Q: What does r²SCAN give for Y2Ni4CuGa3 (P-4m2, No. 115)?
A: The nearest-neighbour bond length d(Ni–Ga) is 2.38 Å, the nearest-neighbour bond length d(Ni–Cu) is 2.42 Å and the nearest-neighbour bond length d(Y–Ni) is 2.93 Å.

Task: estimate the r²SCAN shifted to the HSE06 gap result for SrMg2V2O8 (I4_1cd, No. 110).
Answer: long-wavelength limit of the optical refractive index n_∞ 1.96, high-frequency dielectric constant 3.84, refractive index at 589 nm 2.01, birefringence Δn at long wavelengths 0.041, Δn(589 nm) 0.044 and Abbe value 29

Measurements on Ni2As2O7 (P1) at ambient pressure find a volume of 11.44 Å³/atom (295 K, diffraction).
Q: What does HSE06 give for Ni2As2O7 (C2/m, No. 12) (P = 15 GPa)?
A: The cell volume per atom is 10.6 A^3/atom.

Q: What does DD-RSH-CAM give for interstitial Y in Y(CN2)F (P21/m)?
A: The charge-state transition level (3+/+) referenced to the VBM is 3.25 eV, the charge-state transition level (3+/+) under the CBM is 2.49 eV, the charge-state transition level (+/0) referenced to the VBM is 4.35 eV and the charge-state transition level (+/0) under the CBM is 1.39 eV.

Q: What does r²SCAN give for LaSc2Zn (P4mm, No. 99)?
A: The theoretical E_g is 0.00 eV.

Task: estimate the r²SCAN result for ordered AuSb0.5As0.5 (R-3m, No. 166) (remark: metallic, and in good metals electrons carry most of the heat).
Answer: B/G 4.11, longitudinal wave velocity 3.43 km s⁻¹, transverse elastic wave velocity v_t 1.47 km s⁻¹, Debye sound velocity v_D 1.66 km s⁻¹, Debye temperature T_D 178 K and amorphous limit of the lattice thermal conductivity 0.46 W/m·K

Experimentally, Ge0.25Si0.75 (diamond-type random alloy, Fd-3m) has a highest zone-centre phonon of 502 cm⁻¹ (film, 300 K, Raman scattering).
Q: What does GFN1-xTB (tight binding) give for ordered Ge0.25Si0.75 (Pmmn, No. 59) (remark: without LO-TO splitting)?
A: The highest Γ-point phonon frequency is 435 cm^-1.

Q: What does r²SCAN+rVV10 give for C12H12Br2N2Zn (P-1, No. 2)?
A: The elastic stiffness constant C24 is 3.1 GPa, the elastic stiffness constant C25 is 1.9 GPa, the elastic stiffness constant C26 is 0.2 GPa, the elastic stiffness constant C34 is 3.0 GPa, the elastic stiffness constant C35 is -0.4 GPa and the elastic stiffness constant C36 is 0.7 GPa.

Task: estimate the r²SCAN result for Sr3CdPtO6 (R-3c).
Answer: r.m.s. amplitude of thermal vibration of O along the c-axis at T = 298 K 0.081 Å and root mean square atomic displacement (O, ⊥ c, 298 K) 0.085 Å

Q: What does r²SCAN give for the (001) surface of CrV2O7 (C2/c)?
A: The E_surf is 0.64 J/m².

Q: What does r²SCAN give for ordered Sc3CSe1.5S0.5 (C2/m, No. 12)?
A: The R at λ = 450 nm is 34 %, the R at λ = 550 nm is 35 %, the R at λ = 633 nm is 29 % and the R at λ = 650 nm is 28 %.

Task: estimate the r²SCAN+rVV10 result for BaCu2SnSeS3 (P1, No. 1).
Answer: average net Bader charge per Ba atom 1.50 e, average net Bader charge per Cu atom 0.44 e, average net Bader charge per Sn atom 1.45 e, average net Bader charge per Se atom -0.86 e and average net Bader charge per S atom -0.99 e

Q: What does r²SCAN give for Sc3NbAl8 (R3m, No. 160)?
A: The shear modulus G is 92.3 GPa, the Young's modulus of elasticity is 215 GPa, the Poisson ratio is 0.17, the theoretical density is 3.55 g cm⁻³, the B is 108 GPa and the universal anisotropy factor A_U is 0.02.

Q: What does r²SCAN+U+rVV10 and HSE06 give for ZnMn3O7·3H2O (R-3)?
A: The position of the strongest infrared absorption band is 460 cm^-1, the intensity of the strongest IR band is 5108 km/mol, the summed IR intensity ΣI_IR is 19139 km/mol and the highest polar LO phonon frequency is 3590 cm^-1.

Q: What does r²SCAN give for Sc2RhSi3 (Cm)?
A: The partial DOS of Sc 3d states at E_F per eV and Sc atom is 0.87, the partial DOS of Rh 4d states at E_F per eV and Rh atom is 0.44 and the partial DOS of Si 3p states at E_F per eV and Si atom is 0.28.

Task: estimate the r²SCAN result for LiYTe2 (P2/m, No. 10).
Answer: heat of formation -1.52 eV per atom

Q: What does r²SCAN+rVV10 with HSE06 band edges give for As on Ge's site in GeS2 (P42/nmc)?
A: The no-phonon line energy for electron trapping by the defect in charge state +1 is 1.16 eV, the E_rel (e⁻ capture at q = +1) is 0.59 eV, the mean phonon energy E_ph for capture of an electron by the +1 charge state is 37 meV, the lower limit on the Huang–Rhys factor for electron capture by a center of charge +1 is 15.9, the classical energy barrier to non-radiative electron capture by the defect in charge state +1 is 0.14 eV and the luminescence peak if a centre of charge +1 captures an electron radiatively is 0.57 eV.

Task: estimate the r²SCAN with HSE06 band edges result for interstitial Cu in BeCN2 (I-42d).
Answer: charge-state transition level (2+/+) referenced to the VBM 1.39 eV and charge-state transition level (2+/+) under the CBM 4.42 eV

Q: What does HSE06 give for Cs2Mg(SCN)4·2H2O (C2/c, No. 15)?
A: The theoretical min. direct gap is 5.12 eV and the theoretical E_g^SOC is 5.11 eV.

Task: estimate the r²SCAN result for Mg7Al (Fm-3m).
Answer: DOS(E_F) 0.39 per eV per atom

Q: What does r²SCAN+rVV10 give for the ordered Ba0.5Sr0.5Se0.5S0.5(21-34) surface (R3m, No. 160) (terminated by BaSrSeS over BaSrSeS, from the bulk band edges)?
A: The CBM depth below vacuum is 2.22 eV.

Q: What does r²SCAN+U shifted to the HSE06 gap give for Mg2FeWO6 (P2_1/c, No. 14)?
A: The theoretical offset of the absorption onset above the band gap is 0.11 eV, the optical absorption edge at 10 μm⁻¹ (direct transitions only) is 3.44 eV, the α_dir(589 nm) is 0.00 per μm and the maximum theoretical PV efficiency for a 0.5-micrometer-thick absorber (direct absorption only) is 13.3 %.

Q: What does r²SCAN give for Hf2Pd2Al (P4/mbm, No. 127)?
A: The elastic stiffness constant C11 is 205 GPa, the elastic stiffness constant C12 is 130 GPa, the elastic stiffness constant C13 is 127 GPa, the elastic stiffness constant C33 is 210 GPa, the elastic stiffness constant C44 is 70.3 GPa and the elastic stiffness constant C66 is 62.4 GPa.

Task: estimate the r²SCAN result for TiMn3Co4 (Im-3m, No. 229).
Answer: optical dielectric constant (real part, 633 nm) 16 and ε_2 at 633 nm 17